{"compound": "Ga3In2PAs4", "space_group": "Cm, no. 8", "system": "neutral V(As) center (site 1 of 4), 30 atoms/cell", "method": "DFT (LDA)", "calculated widest gap near the Fermi level [eV]": 0.261, "calculated gap between filled and empty levels [eV]": 0.000}
{"compound": "Cu2GaAlSe4", "space_group": "I-42m", "system": "As substituting for Se, 1 in 16", "method": "DFT-HSE06", "calculated widest gap near the Fermi level [eV]": 0.952, "calculated gap between filled and empty levels [eV]": 0.000, "lab value": "undoped CuAl0.5Ga0.5Se2 (alloy): band gap 2.21 eV (single crystal, 10 K, from A exciton series, wavelength-modulated reflectivity)"}
{"compound": "PbCsCO3F", "space_group": "P-6m2, no. 187", "system": "Tl(Pb) center, 1 of 6 replaced", "method": "DFT-PBEsol", "remark": "doubtful: the cell's symmetry or starting geometry may have kept it from a lower structure", "calculated widest gap near the Fermi level [eV]": 2.837, "calculated gap between filled and empty levels [eV]": 0.000, "lab value": "undoped PbCsCO3F (P-6m2): band gap 4.15 eV"}
{"compound": "GeBi2Te4", "space_group": "R-3m, no. 166", "system": "P(Te) center (3-fold site), 1 of 16 replaced", "method": "r2SCAN+rVV10", "calculated widest gap near the Fermi level [eV]": 0.745, "calculated gap between filled and empty levels [eV]": 0.000, "lab value": "undoped GeBi2Te4 (R-3m): band gap 0.18 eV"}
{"compound": "Mg2SeI2", "system": "P(Se) center in a sheet, 1 of 9 replaced", "method": "DFT-r2SCAN", "calculated widest gap near the Fermi level [eV]": 3.165, "calculated gap between filled and empty levels [eV]": 0.000}
{"compound": "Hg3STe2", "space_group": "C2, no. 5", "method": "DFT-PBEsol", "calculated widest gap near the Fermi level [eV]": 0.483, "calculated gap between filled and empty levels [eV]": 0.483}
{"compound": "TaFeRa2O6", "space_group": "Fm-3m, no. 225", "system": "neutral V(Fe) center, 40 atoms/cell", "method": "HISS", "remark": "not the ground state", "calculated widest gap near the Fermi level [eV]": 2.455, "calculated gap between filled and empty levels [eV]": 0.000, "net spin moment of the cell [μB]": 18, "largest spin moment on one atom [μB]": 4.285}
{"compound": "Ge4SSe3", "space_group": "Pm", "method": "PBE0", "calculated widest gap near the Fermi level [eV]": 2.283, "calculated gap between filled and empty levels [eV]": 2.283, "lab value": "GeS0.25Se0.75 (alloy, Pnma): band gap 1.27 eV (nanostructure, diffuse reflectance)"}
{"compound": "Rh4InLiO8", "space_group": "F-43m, no. 216", "system": "neutral H(i) center, 28 atoms/cell", "method": "DFT-HSE06", "remark": "doubtful: a missing or small moment may come from starting with too little spin, or none", "calculated widest gap near the Fermi level [eV]": 1.944, "calculated gap between filled and empty levels [eV]": 0.000}
{"compound": "HfLi2F6", "space_group": "P-31m, no. 162", "system": "neutral N(i) center, 27 atoms/cell", "method": "DFT-r2SCAN", "calculated widest gap near the Fermi level [eV]": 2.797, "calculated gap between filled and empty levels [eV]": 2.797}
{"compound": "MgSiO3 post-perovskite", "space_group": "Cmcm", "system": "As substituting for Mg, 1 in 6", "method": "r2SCAN+rVV10", "calculated widest gap near the Fermi level [eV]": 3.279, "calculated gap between filled and empty levels [eV]": 1.447, "lab value": "undoped MgSiO3 (enstatite, Pbca): band gap 8.8 eV (300 K, normal-incidence specular reflectance)"}
{"compound": "GaLa5Te8", "space_group": "I-4, no. 82", "method": "DD-r2SCANH", "calculated widest gap near the Fermi level [eV]": 1.600, "calculated gap between filled and empty levels [eV]": 1.600}
{"compound": "ZnBeS2", "space_group": "I-42d, no. 122", "system": "Ga(Zn) center, 1 of 8 replaced", "method": "PBEsol+D3(BJ)", "calculated widest gap near the Fermi level [eV]": 2.167, "calculated gap between filled and empty levels [eV]": 0.000}
{"compound": "chalcopyrite InAgTe2", "system": "W(In) center, 1 of 8 replaced", "method": "DFT-HSE06", "calculated widest gap near the Fermi level [eV]": 0.349, "calculated gap between filled and empty levels [eV]": 0.349, "net spin moment of the cell [μB]": 1, "largest spin moment on one atom [μB]": 0.731, "lab value": "undoped InAgTe2 (I-42d): band gap 1.0 eV (approximate)"}
{"compound": "Ba3SrTa2O9", "space_group": "P63/m", "system": "S substituting for O (5-fold site), 1 in 18", "method": "DFT-r2SCAN", "calculated widest gap near the Fermi level [eV]": 3.393, "calculated gap between filled and empty levels [eV]": 3.393}
{"compound": "MgZn2S3", "space_group": "P31m", "system": "neutral S vacancy (next to 1 Mg and 3 Zn), 36-atom cell", "method": "DFT-HSE06", "calculated widest gap near the Fermi level [eV]": 2.954, "calculated gap between filled and empty levels [eV]": 2.954}